SbCl5 (P63/mmc, Z = 2, diffraction) | experimental | volume of the unit cell 378 Å³, or 31.50 Å³ per atom